Computed values

We ran an estimate of Ce³⁺'s light (PBEsol ΔSCF and a learned potential's force constants, scaled to measurement) on Li2SrAl2O2N2 in P42/m and found that its estimated Ce³⁺ 5d–4f photoluminescence (PL) energy is 2.45 eV. When CaAl2S4 in Fddd is calculated with an estimate of Ce³⁺'s light (r²SCAN+U ΔSCF and a learned potential's force constants, scaled to measurement), the estimated Ce³⁺ 5d–4f photoluminescence (PL) energy is 2.91 eV. When Rb3GdSc2O6 in C2/m is calculated with an estimate of Ce³⁺'s light (r²SCAN+U ΔSCF and a learned potential's force constants, scaled to measurement), the estimated Ce³⁺ 5d–4f photoluminescence (PL) energy is 1.64 eV. When Li2LaAlO4 in P3121 is calculated with an estimate of Ce³⁺'s light (r²SCAN+U ΔSCF and a learned potential's force constants, scaled to measurement), the estimated Ce³⁺ 5d–4f photoluminescence (PL) energy is 2.71 eV. We ran an estimate of Ce³⁺'s light (PBEsol ΔSCF and a learned potential's force constants, scaled to measurement) on NaGdGeO4 in Pnma and found that its estimated Ce³⁺ 5d–4f photoluminescence (PL) energy is 2.90 eV. When LaYO3 in R-3 (site: La1) is calculated with an estimate of Ce³⁺'s light (PBEsol ΔSCF and a learned potential's force constants, scaled to measurement), the estimated Ce³⁺ 5d–4f photoluminescence (PL) energy is 1.66 eV.